With GGA-PBE, we obtain for GdNi intermetallic (Pm-3m, cubic) a magnetic moment of 0.00 μ_B/atom. Experiment gives GdNi (orthorhombic CrB type, Cmcm) a saturation moment per atom of 3.6 μB (earlier magnetization measurement). Calculations on CsClF (I4/mmm) with DD-r2SCANH with spin-orbit coupling yield an Eg^dir − Eg (DD-r2SCANH) of 0.00 eV. Calculations on α-ThSi2-type lanthanum disilicide with PET-OMAD-S (machine-learned potential) yield a lowest Γ-point phonon frequency excluding acoustic modes (imaginary reported as negative) of -98.11 cm⁻¹. Calculations on lithium chromite (I41/amd, tetragonal) with r2SCAN+U yield an average volume per atom of 8.5 Å3/atom. Measurements on LiCrO2 (R-3m) find a volume of 8.76 Å³/atom (diffraction). Calculations on CeFe4Al8 intermetallic (I4/mmm, tetragonal) with r²SCAN yield a volumetric mass density of 4.99 g/cc, a decomposition energy ΔEd (compound minus competing phases) of -31 meV atom⁻¹, an E_coh per atom of 4.31 eV atom⁻¹ and a density of states at the Fermi level of 0.53 per eV per atom. With r²SCAN, we obtain for calcium magnesium nitride (P-3m1, trigonal) a magnetic moment of 0.00 μ_B/atom. With r2SCAN+rVV10, we obtain for La2AsO4(N3) (C2/m, monoclinic) a theoretical minimum vertical gap between the valence and conduction bands of 4.24 eV. Calculations on manganese vanadium oxide (Mn2VO4) (Imma, orthorhombic) with r2SCAN+U yield a formation energy per atom of -2.23 eV atom⁻¹. Calculations on Na3AlN2 (Ibam) with GGA-PBE yield a magnetic moment of 0.00 μ_B/atom. With GGA-PBEsol, we obtain for atokite (Pd3Sn) an average volume per atom of 15.7 Å3/atom. Experiment gives Pd3Sn (Pm-3m) a volume of 15.71 Å³/atom (diffraction). With r²SCAN, we obtain for Co2GeSi2 (P3m1) a magnetic moment of 0.00 μ_B/atom. With HSE06, we obtain for potassium magnesium tantalum oxide (K2MgTa2O7) (R-3m, rhombohedral) a theoretical energy band gap of 5.04 eV.